First-principles data

DFT-PBEsol gives WNi2 (P6/mmm) an entropy at 298.15 K of 90.66 J/(mol K).

ab initio molecular dynamics (r²SCAN, at a learned potential's melting point) predicts that TiWB2 (Amm2) has a ΔH_fus (AIMD) of 258.8 kJ/mol, a volume expansion on melting ΔV/Vs of 12.1 %, a V_solid at the calculated melting point Tm (ab initio MD) of 11.02 Å^3/atom, a mass density of the liquid phase from first-principles molecular dynamics at the computed melting point of 8.51 g cm⁻³ and an electronic DOS at EF of the melt from ab initio molecular dynamics at the calculated melting temperature of 0.54 per eV and atom.

DFT-r2SCAN gives Ba4SrMg5 (P4/mmm) an energy above the convex hull of 31 meV atom⁻¹, a cohesive energy (E_coh) of 1.90 eV/atom, a DOS(EF) of 0.77 per eV per atom, a Sommerfeld constant without mass enhancement of 18.3 mJ/(mol K²) and a ρ of 3.07 g cm⁻³.

r²SCAN+rVV10 predicts that Ba7SrPd3 (Cm) has an energy above the convex hull of 8 meV atom⁻¹, a cohesive energy (E_coh) of 3.15 eV/atom, a DOS(EF) of 0.49 per eV per atom, a Sommerfeld constant without mass enhancement of 12.6 mJ/(mol K²) and a ρ of 4.31 g cm⁻³.

PBEsol+DMFT at 600 K with a fixed double counting predicts that ErCoGe (P4/nmm) (double counting: fixed, bands: pbesol, kelvin: 600) (remark: 4f levels left out) has a share of the density of states projected onto magnetic ions at the poorer gap edge in dynamical mean-field theory (0 if there is no gap or a wide band sets it) of 0.00 % and an electronic heat capacity coefficient by DMFT of 14.1 mJ/(mol K²).

DFT-r2SCAN predicts that Ca2NiPtSn4 (Amm2) has an energy above the convex hull of 19 meV atom⁻¹, a cohesive energy (E_coh) of 4.06 eV/atom, a DOS(EF) of 0.32 per eV per atom, a Sommerfeld constant without mass enhancement of 6.08 mJ/(mol K²), a ρ of 7.47 g cm⁻³ and a ΔEf with SOC of -0.608 eV/atom.

DFT-r2SCAN predicts that TiNi4Pt7 (P-1) has an energy above the convex hull of 89 meV atom⁻¹, a cohesive energy (E_coh) of 5.56 eV/atom, a DOS(EF) of 0.88 per eV per atom, a Sommerfeld constant without mass enhancement of 25.0 mJ/(mol K²), a ρ of 16.42 g cm⁻³ and a ΔEf with SOC of -0.295 eV/atom.

PBEsol+DMFT gives Sc4Ti2MgZnN2 (I4/mmm) a linear specific heat coefficient γ of 13.93 mJ/(mol K²).

r²SCAN+rVV10 predicts that non-crystalline Si–Al–O–N (24.7 at.% Si, 17.2 at.% Al, 23.8 at.% O and 34.3 at.% N) (remark: a learned potential made the glass) has a phonon entropy Sph (T = 300 K) of 1.38 k_B per atom and a zero-point energy per atom of 103 meV atom⁻¹.

PBEsol+DMFT predicts that NiAs-type titanium monosulphide (TiS) has a linear specific heat coefficient γ of 4.818 mJ/(mol K²).

DFT-r2SCAN gives Pt3Al (Pm-3m) an energy above the convex hull of 17 meV atom⁻¹, a cohesive energy (E_coh) of 5.88 eV/atom, a DOS(EF) of 0.69 per eV per atom, a Sommerfeld constant without mass enhancement of 6.52 mJ/(mol K²), a ρ of 17.28 g cm⁻³ and a ΔEf with SOC of -0.695 eV/atom. As measured, Pt3Al (P4/mbm) has a formation enthalpy of -280 kJ/mol (quoted from the de Boer 1988 and Pretorius 1991 compilations). As measured, Pt3Al (phase not stated) has a density of 17.453 g/cm³ (X-ray).

DFT-r2SCAN gives ErCu4Ag (F-43m) an isochoric heat capacity CV at T = 50 K of 51.6 J/(mol K), an isochoric heat capacity CV at T = 100 K of 106.2 J/(mol K), an isochoric heat capacity CV at T = 200 K of 136.2 J/(mol K), an isochoric heat capacity CV at T = 298 K of 143.4 J/(mol K), an isochoric heat capacity CV at T = 600 K of 148.2 J/(mol K) and an isochoric heat capacity CV at T = 1000 K of 148.8 J/(mol K).

r²SCAN+rVV10 gives CsBeCrSe3 (Cmcm) a vibrational entropy at 50 K of 28.2 J/(mol K), a vibrational entropy at 100 K of 76.2 J/(mol K), a vibrational entropy at 200 K of 151.8 J/(mol K), a vibrational entropy at 298 K of 204.0 J/(mol K), a vibrational entropy at 600 K of 303.6 J/(mol K) and a vibrational entropy at 1000 K of 378.6 J/(mol K).

DFT-r2SCAN gives Y3ZrIr4 (P4/mmm) an energy above the convex hull of 24 meV atom⁻¹, a cohesive energy (E_coh) of 6.70 eV/atom, a DOS(EF) of 0.41 per eV per atom, a Sommerfeld constant without mass enhancement of 7.84 mJ/(mol K²), a ρ of 12.02 g cm⁻³ and a ΔEf with SOC of -0.862 eV/atom.

PET-OMAD-S (machine-learned potential) gives Ti4BN3 (Pm-3m) a frequency of the lowest Γ-point optical mode (negative values denote imaginary frequencies) of 244.6 cm⁻¹, an αV/3 (300 K) of 7.239 10⁻⁶/K, a mean Gruneisen parameter ⟨γ⟩ (300 K) of 1.749, a constant-pressure heat capacity (Cp) at 300 K of 143.52 J/(mol K) and an entropy at 298.15 K of 110.96 J/(mol K).

DFT-r2SCAN predicts that TiIr5 (Cmmm) has an energy above the convex hull of 40 meV atom⁻¹, a cohesive energy (E_coh) of 7.21 eV/atom, a DOS(EF) of 0.79 per eV per atom, a Sommerfeld constant without mass enhancement of 11.16 mJ/(mol K²), a ρ of 19.56 g cm⁻³ and a ΔEf with SOC of -0.493 eV/atom.

DFT-r2SCAN predicts that Ag2SiS3 (Cmc21) has an isochoric heat capacity CV at T = 50 K of 51.0 J/(mol K), an isochoric heat capacity CV at T = 100 K of 84.0 J/(mol K), an isochoric heat capacity CV at T = 200 K of 118.8 J/(mol K), an isochoric heat capacity CV at T = 298 K of 132.6 J/(mol K), an isochoric heat capacity CV at T = 600 K of 144.6 J/(mol K) and an isochoric heat capacity CV at T = 1000 K of 147.6 J/(mol K).

DFT-r2SCAN predicts that Sr6RhAg (P-31c) has an energy above the convex hull of 24 meV atom⁻¹, a cohesive energy (E_coh) of 2.55 eV/atom, a DOS(EF) of 0.71 per eV per atom, a Sommerfeld constant without mass enhancement of 13.44 mJ/(mol K²) and a ρ of 3.45 g cm⁻³.

r²SCAN, harmonic gives ScNi (Pm-3m) a ratio of the frequencies just above and just below the lowest phonon gap in r2SCAN (1 for a gapless spectrum) of 1, a DFT-r2SCAN zero point energy of 29.9 meV atom⁻¹ and a lattice vibrational entropy (r2SCAN, T = 298 K) of 68.0 J/(mol K).

r²SCAN+rVV10 gives non-crystalline GaGeSe (atomic ratio Ga:Ge:Se = 26:40:34) (remark: a learned potential made the glass) a phonon entropy Sph (T = 300 K) of 4.43 k_B per atom and a zero-point energy per atom of 29.3 meV atom⁻¹.

r²SCAN+rVV10 gives C7H5CuN3O2 (Pnma) an isochoric heat capacity CV at T = 50 K of 45 J/(mol K), an isochoric heat capacity CV at T = 100 K of 90 J/(mol K), an isochoric heat capacity CV at T = 200 K of 148 J/(mol K), an isochoric heat capacity CV at T = 298 K of 196 J/(mol K), an isochoric heat capacity CV at T = 600 K of 302 J/(mol K) and an isochoric heat capacity CV at T = 1000 K of 367 J/(mol K).

DFT-r2SCAN predicts that Hf6ZnBi2 (P-62m) has an energy above the convex hull of 0.0 meV atom⁻¹, a cohesive energy (E_coh) of 5.15 eV/atom, a DOS(EF) of 0.40 per eV per atom, a Sommerfeld constant without mass enhancement of 8.55 mJ/(mol K²), a ρ of 13.13 g cm⁻³ and a ΔEf with SOC of -0.222 eV/atom.

DFT-r2SCAN gives Rh14CuZn (P4/mmm) an energy above the convex hull of 37 meV atom⁻¹, a cohesive energy (E_coh) of 5.11 eV/atom, a DOS(EF) of 1.38 per eV per atom, a Sommerfeld constant without mass enhancement of 52.2 mJ/(mol K²) and a ρ of 11.97 g cm⁻³.

r²SCAN+rVV10 predicts that non-crystalline Si–Zr–B–O (25.3 at.% Si, 5.7 at.% Zr, 2.7 at.% B and 66.2 at.% O) (remark: a learned potential made the glass; the cells have voids) has a phonon entropy Sph (T = 300 K) of 1.82 k_B per atom and a zero-point energy per atom of 100 meV atom⁻¹.

DFT-r2SCAN predicts that Mg2Pd2Ga (Immm) has an energy above the convex hull of 29 meV atom⁻¹, a cohesive energy (E_coh) of 3.51 eV/atom, a DOS(EF) of 0.35 per eV per atom, a Sommerfeld constant without mass enhancement of 4.10 mJ/(mol K²) and a ρ of 6.35 g cm⁻³.

DFT-r2SCAN predicts that Y8PdCu2 (C2/m) has an energy above the convex hull of 48 meV atom⁻¹, a cohesive energy (E_coh) of 4.29 eV/atom, a DOS(EF) of 0.84 per eV per atom, a Sommerfeld constant without mass enhancement of 21.8 mJ/(mol K²) and a ρ of 5.43 g cm⁻³.

PBEsol+DMFT gives beta-titanium (Ti) a linear specific heat coefficient γ of 6.454 mJ/(mol K²). When Ti (P63/mmc) is measured, the Sommerfeld coefficient is 3.35 mJ/(mol K²) (normal state, low-temperature heat capacity).

PBEsol+DMFT gives SrFeN2 (Cmce) ((100) biaxial strain, ε = +1.5%) a linear specific heat coefficient γ of 12.528 mJ/(mol K²).

DFT-r2SCAN predicts that Mn14FeCo (P4/mmm) has an energy above the convex hull of 59 meV atom⁻¹, a cohesive energy (E_coh) of 3.40 eV/atom, a DOS(EF) of 0.62 per eV per atom, a Sommerfeld constant without mass enhancement of 23.4 mJ/(mol K²) and a ρ of 6.67 g cm⁻³.

DFT-r2SCAN predicts that Li2MnSbSe4 (P2/m) has an energy above the convex hull of 33 meV atom⁻¹, a cohesive energy (E_coh) of 3.22 eV/atom, a DOS(EF) of 0.42 per eV per atom, a Sommerfeld constant without mass enhancement of 7.92 mJ/(mol K²), a ρ of 4.99 g cm⁻³ and a ΔEf with SOC of -0.834 eV/atom.

DFT-r2SCAN gives ZrFe4In (F-43m) an energy above the convex hull of 43 meV atom⁻¹, a cohesive energy (E_coh) of 4.57 eV/atom, a DOS(EF) of 1.04 per eV per atom, a Sommerfeld constant without mass enhancement of 14.76 mJ/(mol K²) and a ρ of 8.05 g cm⁻³.

DFT-r2SCAN predicts that Cd3SiO5 (P4/nmm) has an isochoric heat capacity CV at T = 50 K of 42.3 J/(mol K), an isochoric heat capacity CV at T = 100 K of 89.1 J/(mol K), an isochoric heat capacity CV at T = 200 K of 144.0 J/(mol K), an isochoric heat capacity CV at T = 298 K of 172.8 J/(mol K), an isochoric heat capacity CV at T = 600 K of 206.1 J/(mol K) and an isochoric heat capacity CV at T = 1000 K of 216.9 J/(mol K).